{"compound": "orthorhombic perovskite CaO3Os", "method": "r2SCAN meta-GGA", "volume per atom [A^3/atom]": 11.5}
{"compound": "C6H8N10O11", "space_group": "P-1", "method": "r²SCAN+rVV10", "volume per atom [A^3/atom]": 9.7, "measured": "volume 10.20 Å³/atom (296 K, diffraction)"}
{"compound": "SrNb(PO4)2", "space_group": "C2/m", "method": "r2SCAN meta-GGA", "volume per atom [A^3/atom]": 13.7}
{"compound": "MgCdZn2O4", "space_group": "I-42m", "method": "r2SCAN meta-GGA", "volume per atom [A^3/atom]": 12.8}
{"compound": "Rh2CuV", "space_group": "Fm-3m", "method": "r²SCAN-L", "volume per atom [A^3/atom]": 13.2}
{"compound": "Mn2Pd", "space_group": "Cmcm", "method": "r2SCAN meta-GGA", "volume per atom [A^3/atom]": 14.9}
{"compound": "AlMnNiRu", "space_group": "F-43m", "system": "uniaxial strain ε = +2.25% along [001]", "method": "r²SCAN+rVV10", "volume per atom [A^3/atom]": 12.7}
{"compound": "Ta2TiNb12", "space_group": "I4/m", "system": "-1.5% uniaxial strain along [001]", "method": "HSE06 hybrid DFT", "volume per atom [A^3/atom]": 17.7}
{"compound": "InGa3Al4N8", "space_group": "P3m1", "method": "SevenNet-0 (machine-learned potential)", "volume per atom [A^3/atom]": 11.7}
{"compound": "BiO6SbTi", "space_group": "P312", "method": "r2SCAN meta-GGA", "volume per atom [A^3/atom]": 13.1}
{"compound": "HNZr", "space_group": "F-43m", "method": "DFT (PBEsol)", "volume per atom [A^3/atom]": 10.2}
{"compound": "In3Sb2Sc3Te4", "space_group": "P-1", "method": "PET-OMat-S (machine-learned potential)", "volume per atom [A^3/atom]": 29.7}
{"compound": "AlIr3Y2", "space_group": "R-3m", "method": "r2SCAN meta-GGA", "volume per atom [A^3/atom]": 17.8}
{"compound": "MnTaNb2S6", "space_group": "C2221", "method": "r²SCAN+rVV10", "volume per atom [A^3/atom]": 18.4}
{"compound": "GaSc4Zn3", "space_group": "R-3m", "method": "optPBE-vdW", "volume per atom [A^3/atom]": 18.9}
{"compound": "Zr4SnC2Sb", "space_group": "P-6m2", "method": "r2SCAN meta-GGA", "volume per atom [A^3/atom]": 18.1}